First-principles data

Calculations on CaCu2GeS2Te2 in Fmm2 with LDA (remark: doubtful) yield a harmonic average of the effective mass of holes over crystal directions of 0.375 mₑ.

With r²SCAN, we obtain for SrBaSi in Pnma an unsigned quadrupole coupling constant (QCC) of Sr of 23.7 MHz, a Sr NQR frequency ν_NQR (highest line) of 3.94 MHz, a Vzz(Si) of -0.60 ×10²¹ V/m² and a ηQ(Si) of 0.93.

With HSE06 + spin-orbit coupling, we obtain for p-type transport in ZnAu2(CN)8·8H2O in P-1 (remark: The holes are so heavy that they may hop rather than move in bands, which the calculation assumes) a 300 K Seebeck coefficient when doped to 1e+18 carriers per cubic centimeter of 715 μV/K, a 300 K Seebeck coefficient when doped to 1e+19 carriers per cubic centimeter of 517 μV/K, a 300 K Seebeck coefficient when doped to 1e+20 carriers per cubic centimeter of 317 μV/K and a 300 K Seebeck coefficient when doped to 1e+21 carriers per cubic centimeter of 98 μV/K.

Calculations on InTl2NaF6 in Fm-3m with r²SCAN yield a ΔE_hull of 0.0 meV/atom, an atomisation energy per atom of 3.84 eV per atom, a ρ_calc of 6.78 g/cm3 and a formation energy with SOC of -2.508 eV per atom.

Calculations on AgSeH in Aem2 with r2SCAN+rVV10 shifted to the HSE06 gap yield a calculated onset–gap separation (E_onset − E_gap) of 0.67 eV, a direct absorption onset at α = 10 μm⁻¹ of 2.94 eV, an absorption coefficient at 589 nm from direct transitions of 0.00 per μm and a limiting efficiency of a 0.5-micrometre-thick solar cell based on the direct absorption spectrum of 9.5 %.

Calculations on scheelite-type sodium periodate with r²SCAN (remark: of the electrons alone, at long wavelengths) yield an optical index n of 1.73 and a birefringence Δn of 0.0482. Experimentally, NaIO4 (I41/a) has a refractive index of 1.743 (H0_4, tetragonal, at 589 nm, along c).

With r²SCAN, we obtain for Mg8RhZn2 in C2/m an ωp of 5.55 eV, a root-mean-square Fermi velocity of 8.13 ×10⁵ m/s, an electrical resistivity times electron MFP of 13.7 ×10⁻¹⁶ Ω m², a minimum plasma energy ħω_p of 5.02 eV, a maximum Drude plasma frequency of 5.90 eV and a product of bulk resistivity and mean free path (ρ0λ) along the optimal axis of 12.3 ×10⁻¹⁶ Ω m².

With r2SCAN+rVV10 shifted to the HSE06 gap, we obtain for C11H15Cl2NO6 in P-1 a 589 nm refractive index for polarization 38° off the c-axis of 1.67, a refractive index at 589 nm for light polarized at 34° to a of 1.85 and a refractive index at 589 nm in a direction 22° from the b axis of 2.17.

With r²SCAN, we obtain for ScCuTeO6 in P4_2nm a bulk modulus of 181 GPa.

With r2SCAN0+SOC, we obtain for Ba2ZrTiO6 in Fm-3m a calculated bandgap energy of 4.93 eV. Experiment gives Ba2ZrTiO6 (alloy, Pm-3m) a band gap of 3.3 eV (diffuse reflectance).

Calculations on Rh3Ba2 in Cmce with r²SCAN yield a Vzz(Ba) of -9.41 ×10²¹ V/m², a ηQ(Ba) of 0.75, an unsigned quadrupole coupling constant (QCC) of Ba of 53.7 MHz and a Ba NQR frequency ν_NQR (highest line) of 29.3 MHz.

Calculations on C14H10Cl2Cu2N4 in P2_1/c with r2SCAN + spin-orbit coupling yield a SOC-induced valence-band spin splitting of 0.00 meV, a valence-band spin-splitting coefficient α of 0.00 eV Å, a conduction-electron spin splitting of 0.00 meV and a spin-splitting parameter α of the conduction band of 0.00 eV Å.